Calculated properties

orthorhombic Ti6Pd5Pt (Immm); r2SCAN; minimum titanium–platinum bond distance d_min: 2.76 Å; minimum titanium–palladium bond distance d_min: 2.77 Å
rhombohedral PbSnSSe (R-3m), (10-10) face, 6.0 Å thick layer; WC; E_vac − E_VBM: 4.78 eV
monoclinic CsAc2(IO6)(O2) (P2/m); HSE06; calculated Eg: 3.62 eV
orthorhombic Pt6Pd5Si (Cmmm); PET-OMat-S (machine-learned potential) (remark: without LO-TO splitting); maximum zone-center phonon frequency (no LO-TO splitting): 216 cm^-1
hexagonal potassium antimonide; r2SCAN+rVV10; elastic modulus c11: 28.1 GPa; elastic modulus c12: 11.5 GPa; elastic modulus c13: 3.9 GPa; elastic modulus c33: 30.6 GPa; elastic modulus c44: 5.2 GPa
tetragonal LaMnSi3 (I4mm); PET-OMat-S (machine-learned potential); min. optical phonon freq. at Γ (imag. as negative): 136.6 cm^-1
orthorhombic CePtH (Cmcm); r2SCAN; spontaneous magnetization: 0.20 T; spin polarisation at the Fermi level: 70 %
tetragonal Pb4SnTe5 (I4/mmm), (001) face, 16.0 Å thick layer; HSE06; E_vac − E_VBM: 4.55 eV
La3Al3Ge2 (Cmcm); r2SCAN; bulk modulus B0: 67 GPa
monoclinic HfZrC (C2/m); r2SCAN; interband ε2 at 3 eV: 8.5; interband ε2 at 5 eV: 8.4
monoclinic Ba2Ca3Pd4 (P21/c); r2SCAN; dNN(Pd–Pd): 2.78 Å; minimum calcium–palladium bond distance d_min: 3.02 Å; minimum barium–palladium bond distance d_min: 3.30 Å
triclinic ZnIn2Se2S2 (P1); r2SCAN+rVV10; electron effective mass me* at 9° to [01−1]: 0.17 m_e; effective mass mn* for electrons 11° away from the a axis: 0.18 m_e; electron effective mass me* at 22° to [111]: 0.22 m_e
hexagonal Mo3Te4Se2 (P-6m2); HSE06; calculated minimum vertical gap between the valence and conduction bands: 0.64 eV; bandgap calculated with spin–orbit coupling (SOC): 0.44 eV; calculated min. direct gap (incl. SOC): 0.44 eV
AgInF4 (P21/c); r2SCAN; root-mean-square displacement of fluorine atoms along a at 298 K: 0.159 Å; rms vibrational amplitude of F in the b direction at 298 K: 0.155 Å; √⟨u_c²⟩ of F at 298 K: 0.152 Å
rhombohedral NaHoS2 (R-3m), for T = 300 K; r2SCAN; lattice thermal conductivity κL of an individual 100 nm crystallite along the a axis: 4.1 W/mK; lattice contribution to the thermal conductivity along b within one grain of size 100 nm: 4.1 W/mK; lattice thermal conductivity along the c axis within a single 100 nm grain: 1.1 W/mK
SrN (C2/m), at 300 K; r2SCAN; lattice component of thermal conductivity (κl): 4.6 W/mK; lattice thermal conductivity without isotope scattering: 4.6 W/mK; lattice thermal conductivity of a polycrystal with 100 nm grains: 3.2 W/mK; thermal diffusivity of the lattice: 2.7 mm²/s; CV per unit volume: 1.69 MJ/(m³ K)
tetragonal Sr2IrCuC (P4/mmm); r2SCAN; formation enthalpy: -0.13 eV/atom
orthorhombic BaRhZn3 (Imma); r2SCAN; unscreened Drude plasma frequency ħω_p: 3.29 eV; smallest principal Drude plasma energy ħω_p: 2.81 eV; lowest plasmon frequency: 11.35 eV; solar absorptance αs (opaque): 53 %; luminous transmittance of a 10 nm thick film: 36 %; spectral width of the indefinite-permittivity range: 0.00 eV
KAg2AsO4 (I-42m); r2SCAN; net magnetization: 0.00 μB per atom
monoclinic CeSeBr (P21/c); r2SCAN+rVV10; Vzz(Se): 1.41 ×10²¹ V/m²; ηQ(Se): 0.66; Vzz(Br): -9.84 ×10²¹ V/m²; ηQ(Br): 0.85; Br NQCC (absolute value): 73.5 MHz; Br NQR frequency ν_NQR (highest line): 40.9 MHz
orthorhombic BaLaNd2Au3 (Cmcm); r2SCAN; V/N: 31.8 Å^3/atom
monoclinic Hf4ZrS5Se5 (Cm); vdW-DF-C09; direction-averaged hole mass mh (harmonic mean): 0.289 m_e
RbLaBeSe3 (Cmcm); r2SCAN+rVV10 shifted to the HSE06 gap; index of refraction along a at a wavelength of 589 nm: 2.40; refractive index at 589 nm for light polarized along b: 2.23; refractive index for 589 nm light polarised parallel to the c-axis: 2.41
Hg9Sc2Ge4F24 (P-3); r2SCAN+D4; polarization-dependent reflectance difference (633 nm): 83 points
Zr3GaC2 (P63/mmc), dilute Ta solute; r2SCAN (remark: it replaces Zr); dissolution enthalpy under solute-saturated conditions: -0.13 eV; solute misfit volume: -5.7 Å³ per solute atom
Mg2CuGe2 (C2/m); r2SCAN (remark: metallic, and in good metals electrons carry most of the heat); Pugh's ratio B/G: 3.15; longitudinal elastic wave velocity (vl): 4.67 km/s; speed of sound (transverse waves): 2.21 km/s; mean acoustic wave velocity: 2.48 km/s; θ_Debye: 285 K; minimum lattice thermal conductivity: 0.75 W/mK
rhombohedral Ba2MgCu2 (R-3m); r2SCAN+rVV10; crystallographic density Dx: 4.22 g/cm3; decomposition energy ΔEd (compound minus competing phases): 69 meV atom⁻¹; atomization energy per atom: 2.90 eV/atom; electronic DOS g(EF): 0.78 per eV per atom
tetragonal TiRhNi2 (P4/mmm); r2SCAN+rVV10; net magnetization: 0.18 μB per atom
rhombohedral Cd5S3Te2 (R3m), (11-20) face, 6.4 Å thick layer; PBEsol; surface EA: 4.00 eV
tetragonal HfPd5Ag2 (I4/mmm); r2SCAN; ħω_p: 3.32 eV; √⟨v_F²⟩: 4.53 ×10⁵ m/s; interconnect figure of merit ρλ: 26.1 ×10⁻¹⁶ Ω m²; minimum unscreened plasma frequency: 3.08 eV; ωp,max: 3.74 eV; resistivity scaling figure of merit ρλ for the best axis: 24.0 ×10⁻¹⁶ Ω m²
β-tellurium trioxide, -3% (11-20) biaxial strain; HSE06; calculated Eg: 3.29 eV; vs experimental value: unstrained TeO3 (VF3-type rhombohedral (phase I, beta-TeO3), R-3c): band gap 3.25 eV (powder)
monoclinic LiAc3Cr2O9 (C2); r2SCAN+U; mean atoms-in-molecules (AIM) basin volume for Li: 2.7 Å³; mean atoms-in-molecules (AIM) basin volume for Cr: 6.5 Å³; mean atoms-in-molecules (AIM) basin volume for Ac: 19.6 Å³; mean atoms-in-molecules (AIM) basin volume for O: 11.8 Å³